{"formula": "rhombohedral LaAlO3", "sg": "R-3c", "case": "temperature: 600", "xc": "Boltzmann equation in r2SCAN", "mean phonon thermal conductivity at 600 K calculated with the r2SCAN functional [W/m·K]": 5.5, "κ_lat along the lowest-conductivity axis (T = 600 K, BTE, r²SCAN) [W/m·K]": 5.24, "max/min LTC anisotropy at 600 K (DFT-r2SCAN + BTE)": 1.15, "mean relative phonon linewidth at 600 K (BTE, r2SCAN) [%]": 4.60, "off-diagonal share of the lattice thermal conductivity at 600 K from r2SCAN Boltzmann transport [%]": 18.00}
{"formula": "Cu3Al", "sg": "P4/mmm, tetragonal", "xc": "r2SCAN", "bare Drude plasma energy [eV]": 8.44, "lowest plasmon energy [eV]": 15.29, "−Re(ε)/Im(ε) at a wavelength of 633 nm": 2.5, "solar absorptivity of the opaque material [%]": 22, "luminous transmittance T_lum for a 10 nm thin film [%]": 48, "spectral width of the indefinite-permittivity range [eV]": 0.00}
{"formula": "MgSiF6", "sg": "R-3, rhombohedral", "xc": "r2SCAN", "shear modulus μ [GPa]": 45, "modulus of elasticity [GPa]": 92}
{"formula": "ScCoSi", "sg": "Pnma, orthorhombic", "xc": "r2SCAN", "d ln μ/d ln V of the magnetic moment μ": 10.3, "bulk modulus (K) [GPa]": 125}
{"formula": "KAs4O6I", "sg": "P6/mmm", "xc": "r2SCAN", "density ρ [g/cm³]": 4.145, "average nearest-neighbor distance [Å]": 2.077, "lattice parameter along the a axis [Å]": 5.295, "length of lattice vector c [Å]": 9.265, "average distance from the I site to its 24 nearest neighbors [Å]": 3.822, "measured": "a = 5.27, c = 9.157 Å (diffraction)"}
{"formula": "HgSn2As2", "sg": "R-3m", "xc": "r2SCAN+rVV10", "density ρ [g/cm³]": 7.70}
{"formula": "Ag2TeI6", "sg": "R-3, rhombohedral", "xc": "LDA (VWN)", "theoretical smallest valence-to-conduction band gap at the same k-point [eV]": 1.435}
{"formula": "double perovskite Sr2CaMoO6", "case": "(001)-oriented surface, outermost layer O, subsurface 2 Sr, from the bulk band edges", "xc": "HSE06", "surface electron affinity [eV]": 1.74}
{"formula": "inyoite (CaB3O3(OH)5·4H2O)", "xc": "revTPSS", "bulk modulus B [GPa]": 24}
{"formula": "BiScS3", "sg": "P2_1/m, monoclinic", "xc": "HSE06 + SOC", "intrinsic Seebeck coefficient along the direction of highest electrical conductivity at 900 K [uV/K]": 100, "undoped Seebeck coefficient along the second-best conducting direction at 900 K [uV/K]": -218, "Seebeck coefficient S of the undoped material at 900 K along the principal axis of lowest conductivity [uV/K]": 849}
{"formula": "Fm-3m Fe3Si(111) on Cmc21 Rb2Se3(110)", "xc": "r2SCAN+rVV10 with HSE06 band edges", "remark": "this method failed a lab check: a barrier's change between two metals on one substrate", "Schottky barrier height for electrons [eV]": 1.25, "Schottky barrier height for holes [eV]": 0.299}
{"formula": "tetragonal SrSnO3", "xc": "r2SCAN", "optical absorption threshold at 10 per micron [eV]": 4.137, "reflectance at 589 nm [%]": 11.40, "refractive index at a wavelength of 589 nm": 2.019, "589 nm extinction coefficient": 0.000, "refractive index at a wavelength of 193 nm": 2.288, "193 nm extinction coefficient": 0.325}